First-principles data

crystal & symmetry & observed & functional & enthalpy of formation [eV per atom] \\
\hline
trigonal NaRbTeCl$_{6}$ & P312, #149 & - & r²SCAN+rVV10 & -1.44 \\
zinc-blende lithium fluoride & - & LiF (rock salt, Fm-3m): formation enthalpy -146 kcal/mol, or -3.17 eV/atom & r²SCAN & -3.13 \\
orthorhombic manganese(II) oxide & Pmmn, #59 & MnO (Fm-3m): formation enthalpy -385.2 kJ/mol, or -1.996 eV/atom (powder, tabulated thermochemical value) & r²SCAN+U & -1.92 \\
hexagonal RuZr$_{2}$Si & P6$_{3}$/mmc, #194 & - & r²SCAN & -0.28 \\
NiAs-type magnesium selenide & P6$_{3}$/mmc, #194 & MgSe (phase not stated): formation enthalpy -65.2 kcal/mol (298 K) & SCAN & -1.42 \\
tetragonal SnCa$_{3}$Se$_{4}$ & P4/mmm, #123 & - & r²SCAN+rVV10 & -1.85 \\
monoclinic HfI$_{2}$Br$_{2}$ & P2/c, #13 & - & r²SCAN+rVV10 & -1.29 \\
tetragonal GaTi$_{3}$ & I4/mmm, #139 & - & r²SCAN & -0.33 \\
cubic Na$_{2}$CsSb & Fm$\bar{3}$m, #225 & - & PBE & -0.37 \\
hexagonal SrGe$_{2}$O & P6$_{3}$mc, #186 & - & r²SCAN & -1.43 \\
orthorhombic gadolinium oxide & Pnma, #62 & Gd2O3 (Ia-3): formation enthalpy -1820 kJ/mol, or -3.78 eV/atom & r²SCAN & -3.62 \\
monoclinic VTiS$_{4}$ & C2/m, #12 & - & r²SCAN+rVV10 & -1.26 \\
orthorhombic Pt$_{5}$Sc$_{2}$NpLu$_{2}$ & Cmcm, #63 & - & PBEsol & -1.00 \\
orthorhombic Sn$_{16}$CaSr$_{3}$ & Imm2, #44 & - & r²SCAN & -0.29 \\
rhombohedral magnesium germanium arsenide & R$\bar{3}$m, #166 & - & SevenNet-l3i5 (machine-learned potential) & -0.11 \\
TiVMoC2 & R3m & - & PET-OMat-S (machine-learned potential) & -0.51 \\
cubic CuBa$_{2}$LiH$_{6}$ & Fm$\bar{3}$m, #225 & - & HSE06 & -0.47 \\
Ni3SiH & P4/mbm & - & r²SCAN & -0.31 \\
NaTa(BO3)2 & R-3 & - & r²SCAN & -2.74 \\
monoclinic Mo$_{2}$NaO$_{4}$ & P2/m, #10 & - & r²SCAN+U & -1.92 \\
tetragonal Ga$_{6}$Y & P4/nbm, #125 & - & PBE & -0.32 \\
orthorhombic VTiO$_{4}$ & Cmmm, #65 & - & PBE & -2.67 \\
tetragonal VFeTl$_{2}$S$_{4}$ & P4$_{2}$22, #93 & - & r²SCAN & -0.75 \\
tetragonal Mn$_{2}$Rb$_{3}$F$_{7}$ & I4/mmm, #139 & - & r²SCAN+U & -3.02 \\